formula  symmetry  system  functional  result  expt.
Rb<sub>3</sub>AgF<sub>4</sub>  #31  -  DFT-HSE06  computed direct gap E<sub>g</sub>^dir 4.77 eV; computed E<sub>gap</sub> with SO coupling 4.23 eV  -
SrGa<sub>2</sub>O<sub>3</sub>Cl<sub>2</sub>  #147  -  r2SCANh  computed direct gap E<sub>g</sub>^dir 4.35 eV; computed E<sub>gap</sub> with SO coupling 4.17 eV; density 4.57 g/cm3; energy above the convex hull of competing phases 130 meV atom⁻¹  -
BaAg<sub>2</sub>GeSe<sub>2</sub>S<sub>2</sub>  #42  -  DFT-HSE06  computed direct gap E<sub>g</sub>^dir 1.69 eV; computed E<sub>gap</sub> with SO coupling 1.24 eV  -
Ag<sub>2</sub>PoS<sub>3</sub>  #9  -  DFT-r2SCAN  computed direct gap E<sub>g</sub>^dir 1.17 eV; computed E<sub>gap</sub> with SO coupling 0.45 eV  -
Fr<sub>2</sub>Pd<sub>3</sub>S<sub>4</sub>  #69  -  r2SCAN+rVV10  computed direct gap E<sub>g</sub>^dir 1.58 eV; computed E<sub>gap</sub> with SO coupling 1.50 eV; computed lowest direct bandgap including spin-orbit interaction 1.58 eV  -
ZnSe<sub>2</sub>  #113  -  DFT-HSE06  computed direct gap E<sub>g</sub>^dir 2.74 eV; computed E<sub>gap</sub> with SO coupling 2.26 eV; density 4.31 g/cm3; energy above the convex hull of competing phases 88 meV atom⁻¹  -
CmSiS<sub>3</sub>  #14  -  DFT-HSE06  computed direct gap E<sub>g</sub>^dir 3.23 eV; computed E<sub>gap</sub> with SO coupling 2.81 eV  -
ThO2  Fm-3m  on the r2SCAN structure  PBE0  computed direct gap E<sub>g</sub>^dir 6.96 eV  band gap = 5.75 eV
MgScAlTiO6  R3  -  DFT-HSE06  computed direct gap E<sub>g</sub>^dir 5.48 eV  -
alpha-UO<sub>3</sub>  #164  -  DFT-HSE06  computed direct gap E<sub>g</sub>^dir 3.26 eV  UO3 (P21): band gap = 2.17 eV (experimental value quoted from Idriss)
CdCr<sub>2</sub>PaO<sub>8</sub>  #119  -  DFT-HSE06  computed direct gap E<sub>g</sub>^dir 1.94 eV; computed E<sub>gap</sub> with SO coupling 1.89 eV  -
K<sub>2</sub>Ba<sub>2</sub>NpO<sub>6</sub>  #12  -  DFT-r2SCAN  computed direct gap E<sub>g</sub>^dir 2.20 eV; computed E<sub>gap</sub> with SO coupling 1.89 eV  -